compound, space group, system, method, remark, result, measured
Al4 Cu1 Ge1 Mn4, P4/m, -, r2SCAN meta-GGA, -, incompressibility 103 GPa, -
Au1 Ba2 Pd1 Sb2, P-6m2, -, r2SCAN+rVV10, -, Sb 5s electron count per atom (filled states) 1.7; occupied Sb 5s band center relative to the Fermi level -9.06 eV; Sb 5p electron count per atom (filled states) 4.3; occupied Sb 5p band center relative to the Fermi level -2.08 eV, -
B2 Mg2 O5, P-1, -, r2SCAN shifted to the HSE06 gap, -, long-wavelength limit of the optical refractive index n∞ 1.62; optical dielectric constant 2.61; refractive index at 589 nm 1.63; long-wavelength birefringence 0.077; birefringence (λ = 589 nm) 0.079; Abbe no. 80, "B2 Mg2 O5 (suanite, P21/c): refractive index 1.639 (at 589 nm, biaxial crystal)"
orthorhombic Y2W3O12, -, "O vacancy (V_O), 8d (0.24, 0.18, 0.48), at the defect's most favourable chemical potentials", r2SCAN with HSE06 band edges, -, formation energy with the Fermi level at midgap 2.06 eV, -
D03 Fe3Ga, -, -, vdW-DF3-opt2, -, net magnetization 1.49 μ_B/atom, -
P2 S3 Se3 Sn1, R3, electrons as charge carriers, HSE06 + spin-orbit coupling, -, absolute Seebeck coefficient S(T = 300 K) at doping level N = 1e+18 cm⁻³ -368 μV/K; absolute Seebeck coefficient S(T = 300 K) at doping level N = 1e+19 cm⁻³ -182 μV/K; absolute Seebeck coefficient S(T = 300 K) at doping level N = 1e+20 cm⁻³ -82 μV/K; absolute Seebeck coefficient S(T = 300 K) at doping level N = 1e+21 cm⁻³ -59 μV/K, -
Sr3Sc2O6, I4/mmm, "Li on Sr's site, site 4e at 0 0 0.18", r2SCAN with HSE06 band edges, further charges may be stable, number of unpaired electrons (q = 0) 1; number of unpaired electrons (q = -1) 0.00, -
As2 Mo2 P1, Imm2, Imm2 atomic arrangement with 30% mixed pairs, revTPSS, -, DOS within ~0.4 eV of EF 0.262 states/eV per atom, -
alpha-BBO (BaB2O4), -, -, HSE06 hybrid DFT, -, computed minimum direct band gap 6.37 eV, -
MgZn2Se3, Cc, "Se on Zn's site, site 4a at 0.0 0.42 0.0", r2SCAN with HSE06 band edges, -, (-/2-) defect level above the top of the valence band 1.99 eV; (-/2-) defect level below the bottom of the conduction band 0.79 eV, -
Tl3BiSc2Se6, C2/m, -, r2SCAN+rVV10, -, electron effective mass along b 0.25 m_e; electron effective mass at 2° from [101] 0.28 m_e; electron effective mass at 5° from [10−1] 0.35 m_e, -
C5H4CdN2O5, P21/c, -, r2SCAN+rVV10, -, E_above_hull 119 meV atom⁻¹; energy of cohesion 5.04 eV/atom; theoretical density 2.97 g/cc, -
Au1 Pd3 Ta1, C2/m, -, r2SCAN meta-GGA, -, unscreened plasma energy of the conduction electrons 3.29 eV; smallest principal Drude plasma energy ħω_p 2.42 eV; energy of the lowest plasmon mode 10.02 eV; solar absorptance of an opaque sample 43 %; fraction of daylight transmitted by a 10-nm-thick film 16 %; hyperbolic window width 0.00 eV, -
Br1 P1 Sn1, P41, -, DFT (PBEsol), -, incompressibility 23 GPa, -
GdBi31O16Se32, P4mm, -, r2SCAN+rVV10, the magnetic order is undecided, maximum atomic magnetic moment μ_max 6.97 μB, -
B2 TiCo (100), Pm-3m, "top layer Ti, then Co", r2SCAN meta-GGA, -, WF 3.89 eV, -
Al1 Se4 V2, P-1, -, r2SCAN+rVV10, -, net magnetization 0.00 μ_B/atom, -
La2RuPt3Al4, P-4m2, -, r2SCAN meta-GGA, -, unscreened plasma energy of the conduction electrons 3.75 eV; smallest principal Drude plasma energy ħω_p 2.95 eV; energy of the lowest plasmon mode 14.15 eV; Q_LSP (−ε′/ε″) at 633 nm 0.20; solar absorptance of an opaque sample 41 %; fraction of daylight transmitted by a 10-nm-thick film 26 %, -
ordered W0.5Mo0.5Cr, Fm-3m, -, r2SCAN meta-GGA, -, interband contribution to ε2 at 0.5 eV 27; interband contribution to ε2 at 0.75 eV 32; interband contribution to ε2 at 1 eV 34; interband contribution to ε2 at 1.25 eV 59; interband contribution to ε2 at 1.5 eV 39; interband contribution to ε2 at 2 eV 33, -
Ge1 O2, I41/amd, -, HSE06 hybrid DFT, -, computed band gap 4.44 eV, "Ge1 O2 (rutile, P42/mnm): band gap 4.6 eV (single crystal, spectroscopic ellipsometry)"
dolomite-type BaSn(BO3)2, -, electrons as charge carriers, HSE06 + spin-orbit coupling, -, max. power factor/τ (T = 300 K) 3.8 ×10¹⁰ W/(m K² s); max. power factor/τ (T = 600 K) 12 ×10¹⁰ W/(m K² s); max. power factor/τ (T = 900 K) 22 ×10¹⁰ W/(m K² s), -
I4 In1 Mn1 Tl1, P21/m, -, r2SCAN+U+rVV10, -, E_above_hull 45 meV atom⁻¹; theoretical density 5.30 g/cc; spin-orbit-corrected formation energy per atom -0.641 eV/atom, -
Cu2 Ge1 S4 Sr1, P3221, "substitutional Al impurity at the Ge site (Al_Ge), growth conditions most conducive to defect formation", r2SCAN with HSE06 band edges, -, defect formation energy at the valence band maximum (q = +1) 1.46 eV; defect formation energy at the valence band maximum (q = 0) 1.01 eV; defect formation energy at the valence band maximum (q = -1) 1.09 eV, -
Au4 Sc3 Zn2, Amm2, -, r2SCAN meta-GGA, -, interband contribution to ε2 at 0.5 eV 93; interband contribution to ε2 at 0.75 eV 46; interband contribution to ε2 at 1 eV 33; interband contribution to ε2 at 1.25 eV 24; interband contribution to ε2 at 1.5 eV 19; interband contribution to ε2 at 2 eV 19, -